TiSc6Se8 [No. 225] was studied in r2SCAN, where its ΔE_hull equals 31 meV atom⁻¹, its cohesive energy per atom equals 5.09 eV/atom, its electronic density of states at the Fermi level N(EF) equals 0.40 per eV per atom, its bare Sommerfeld coefficient equals 14.2 mJ/(mol K²) and its ρ_calc equals 4.95 g/cm³.
Within r2SCAN, GaNi2 [No. 12] is found to have a ΔE_hull of 7 meV atom⁻¹, a cohesive energy per atom of 4.37 eV/atom, an electronic density of states at the Fermi level N(EF) of 0.45 per eV per atom, a bare Sommerfeld coefficient of 3.15 mJ/(mol K²) and a ρ_calc of 9.12 g/cm³.
GaAg2Sc [No. 194] was studied in r2SCAN, where its ΔE_hull equals 110 meV atom⁻¹, its cohesive energy per atom equals 3.40 eV/atom, its electronic density of states at the Fermi level N(EF) equals 0.58 per eV per atom, its bare Sommerfeld coefficient equals 5.44 mJ/(mol K²) and its ρ_calc equals 7.40 g/cm³.
Within r2SCAN, Ni3Si [No. 221] is found to have an isochoric molar heat capacity at 50 K of 12.4 J/(mol K), an isochoric molar heat capacity at 100 K of 44.4 J/(mol K), an isochoric molar heat capacity at 200 K of 78.4 J/(mol K), an isochoric molar heat capacity at 298 K of 89.2 J/(mol K), an isochoric molar heat capacity at 600 K of 96.8 J/(mol K) and an isochoric molar heat capacity at 1000 K of 98.8 J/(mol K).
amorphous C51Si40N9 at 2.881 g/cm³ was studied in r2SCAN+rVV10 (remark: a learned potential made the glass), where its vibrational contribution to the entropy at 300 K equals 1.133 k_B per atom and its E_ZPE equals 112 meV atom⁻¹.
Within PBEsol+DMFT, TaMoRuPt [Pmmm] is found to have an electronic specific heat coefficient Cel/T of 7.612 mJ/(mol K²).
Within r2SCAN+U, Ni5O8 [C2/m] is found to have an isochoric molar heat capacity at 50 K of 16 J/(mol K), an isochoric molar heat capacity at 100 K of 62 J/(mol K), an isochoric molar heat capacity at 200 K of 161 J/(mol K), an isochoric molar heat capacity at 298 K of 225 J/(mol K), an isochoric molar heat capacity at 600 K of 292 J/(mol K) and an isochoric molar heat capacity at 1000 K of 312 J/(mol K).
Within r2SCAN, Li5Cu4P6 [Immm] is found to have a ΔE_hull of 0.0 meV atom⁻¹, a cohesive energy per atom of 3.44 eV/atom, an electronic density of states at the Fermi level N(EF) of 0.22 per eV per atom, a bare Sommerfeld coefficient of 7.8 mJ/(mol K²) and a ρ_calc of 3.74 g/cm³.
Sn4Cu6Si6P12S [No. 217] was studied in r2SCAN, harmonic, where its upper bound over lower bound of the lowest forbidden phonon frequency range (DFT-r2SCAN, 1 if there is none) equals 1.1, its E_ZPE (r2SCAN) equals 45.7 meV atom⁻¹ and its S_vib(298 K, r2SCAN) equals 821 J/(mol K).
Within r2SCAN, Zn4Au3Cu4 [No. 71] is found to have a ΔE_hull of 20 meV atom⁻¹, a cohesive energy per atom of 3.02 eV/atom, an electronic density of states at the Fermi level N(EF) of 0.25 per eV per atom, a bare Sommerfeld coefficient of 6.5 mJ/(mol K²), a ρ_calc of 12.03 g/cm³ and a formation energy with SOC of -0.143 eV/atom.
Within r2SCAN, amorphous Co83Nb12Ta5 (remark: a learned potential made the glass; some cells are partly ordered) is found to have a vibrational contribution to the entropy at 300 K of 3.75 k_B per atom and an E_ZPE of 34.6 meV atom⁻¹.
Within r2SCAN, HfY2O5 [No. 62] is found to have an isochoric molar heat capacity at 50 K of 28.0 J/(mol K), an isochoric molar heat capacity at 100 K of 71.2 J/(mol K), an isochoric molar heat capacity at 200 K of 129.6 J/(mol K), an isochoric molar heat capacity at 298 K of 158.4 J/(mol K), an isochoric molar heat capacity at 600 K of 187.2 J/(mol K) and an isochoric molar heat capacity at 1000 K of 194.4 J/(mol K).
Within PBEsol, cubic SrF2 [Fm-3m] (started as Pnma) (remark: doubtful: a label or description may not fit the structure that was computed) is found to have a standard entropy at 298.15 K of 82.02 J/(mol K). In experiments on it, the standard entropy is 82.13 J/(mol K) (298 K).
Ni8IrCoNb2 [No. 115] (-1.6% [100] uniaxial strain) was studied in PBEsol+DMFT, where its electronic specific heat coefficient Cel/T equals 121.8 mJ/(mol K²).
Within r2SCAN+U, Mg2CrWO6 [P1] is found to have a S_vib at 50 K of 5 J/(mol K), a S_vib at 100 K of 27 J/(mol K), a S_vib at 200 K of 93 J/(mol K), a S_vib at 298 K of 157 J/(mol K), a S_vib at 600 K of 304 J/(mol K) and a S_vib at 1000 K of 425 J/(mol K).
VZrB2 [No. 38] was studied in r2SCAN, where its ΔE_hull equals 142 meV atom⁻¹, its cohesive energy per atom equals 6.41 eV/atom, its electronic density of states at the Fermi level N(EF) equals 0.34 per eV per atom, its bare Sommerfeld coefficient equals 3.20 mJ/(mol K²) and its ρ_calc equals 5.97 g/cm³.
Within r2SCAN, CeHf3O8 [P1] is found to have an isochoric molar heat capacity at 50 K of 37 J/(mol K), an isochoric molar heat capacity at 100 K of 97 J/(mol K), an isochoric molar heat capacity at 200 K of 186 J/(mol K), an isochoric molar heat capacity at 298 K of 233 J/(mol K), an isochoric molar heat capacity at 600 K of 278 J/(mol K) and an isochoric molar heat capacity at 1000 K of 292 J/(mol K).
Within r2SCAN, Rh5Mg6 [No. 71] is found to have a ΔE_hull of 48 meV atom⁻¹, a cohesive energy per atom of 3.82 eV/atom, an electronic density of states at the Fermi level N(EF) of 0.46 per eV per atom, a bare Sommerfeld coefficient of 11.9 mJ/(mol K²) and a ρ_calc of 6.23 g/cm³.
Within PBEsol+DMFT, BaPdN [P42/mmc] is found to have an electronic specific heat coefficient Cel/T of 3.333 mJ/(mol K²).
RuPtBaO6 [No. 149] was studied in r2SCAN, where its isochoric molar heat capacity at 50 K equals 37.8 J/(mol K), its isochoric molar heat capacity at 100 K equals 78.3 J/(mol K), its isochoric molar heat capacity at 200 K equals 139.5 J/(mol K), its isochoric molar heat capacity at 298 K equals 174.6 J/(mol K), its isochoric molar heat capacity at 600 K equals 208.8 J/(mol K) and its isochoric molar heat capacity at 1000 K equals 218.7 J/(mol K).
GaCo2Ta2Sb [No. 122] was studied in r2SCAN, where its S_vib at 50 K equals 11.4 J/(mol K), its S_vib at 100 K equals 49.8 J/(mol K), its S_vib at 200 K equals 124.2 J/(mol K), its S_vib at 298 K equals 177.0 J/(mol K), its S_vib at 600 K equals 277.2 J/(mol K) and its S_vib at 1000 K equals 352.8 J/(mol K).
dolomite CaMgC2O6 [No. 148] was studied in r2SCAN, where its S_vib at 50 K equals 7 J/(mol K), its S_vib at 100 K equals 34 J/(mol K), its S_vib at 200 K equals 99 J/(mol K), its S_vib at 298 K equals 154 J/(mol K), its S_vib at 600 K equals 280 J/(mol K) and its S_vib at 1000 K equals 391 J/(mol K). In experiments on CaMgC2O6 (R-3), the standard entropy is 155.2 J/(mol K) (298.15 K, evaluated compilation).
Within r2SCAN, AgMg5 [No. 155] is found to have a ΔE_hull of 37 meV atom⁻¹, a cohesive energy per atom of 1.96 eV/atom, an electronic density of states at the Fermi level N(EF) of 0.26 per eV per atom, a bare Sommerfeld coefficient of 3.72 mJ/(mol K²) and a ρ_calc of 3.07 g/cm³.
amorphous Ni0.5W0.5 was studied in r2SCAN (remark: a learned potential made the glass), where its vibrational contribution to the entropy at 300 K equals 4.11 k_B per atom and its E_ZPE equals 31.2 meV atom⁻¹.
Within r2SCAN, Ni12MnGe3 [No. 123] is found to have a ΔE_hull of 12 meV atom⁻¹, a cohesive energy per atom of 4.64 eV/atom, an electronic density of states at the Fermi level N(EF) of 0.61 per eV per atom, a bare Sommerfeld coefficient of 23.0 mJ/(mol K²) and a ρ_calc of 9.15 g/cm³.
amorphous Hf0.53Al0.19Nb0.17Zr0.11O1.99 was studied in r2SCAN+rVV10 (remark: a learned potential made the glass), where its vibrational contribution to the entropy at 300 K equals 2.24 k_B per atom and its E_ZPE equals 72.5 meV atom⁻¹.
Within r2SCAN, Fe3Si [No. 123] is found to have a ΔE_hull of 78 meV atom⁻¹, a cohesive energy per atom of 4.81 eV/atom, an electronic density of states at the Fermi level N(EF) of 0.49 per eV per atom, a bare Sommerfeld coefficient of 4.68 mJ/(mol K²) and a ρ_calc of 7.07 g/cm³. Measurements on Fe3Si (Fm-3m) find a density of 7.191 g/cm³ (single crystal, 293 K).
Within r2SCAN, Al3Zr3N [No. 227] is found to have a ΔE_hull of 38 meV atom⁻¹, a cohesive energy per atom of 5.60 eV/atom, an electronic density of states at the Fermi level N(EF) of 0.47 per eV per atom, a bare Sommerfeld coefficient of 7.77 mJ/(mol K²) and a ρ_calc of 5.31 g/cm³.
Within r2SCAN, InZnPdIr [No. 47] is found to have a ΔE_hull of 66 meV atom⁻¹, a cohesive energy per atom of 4.13 eV/atom, an electronic density of states at the Fermi level N(EF) of 0.26 per eV per atom, a bare Sommerfeld coefficient of 2.44 mJ/(mol K²), a ρ_calc of 12.88 g/cm³ and a formation energy with SOC of -0.343 eV/atom.
Within r2SCAN, harmonic, at constant volume, SnLa3N2 [No. 59] is found to have a constant-volume heat capacity at 298 K (r2SCAN, harmonic approximation) of 135.6 J/(mol K).
Within r2SCAN+rVV10, C8H6O6Pb [No. 2] is found to have an isochoric molar heat capacity at 50 K of 50 J/(mol K), an isochoric molar heat capacity at 100 K of 105 J/(mol K), an isochoric molar heat capacity at 200 K of 176 J/(mol K), an isochoric molar heat capacity at 298 K of 233 J/(mol K), an isochoric molar heat capacity at 600 K of 357 J/(mol K) and an isochoric molar heat capacity at 1000 K of 430 J/(mol K).
Within r2SCAN, ordered Ga0.75Al0.25N [No. 6] is found to have a S_vib at 50 K of 0.8 J/(mol K), a S_vib at 100 K of 5.4 J/(mol K), a S_vib at 200 K of 17.2 J/(mol K), a S_vib at 298 K of 28.8 J/(mol K), a S_vib at 600 K of 56.8 J/(mol K) and a S_vib at 1000 K of 80.4 J/(mol K).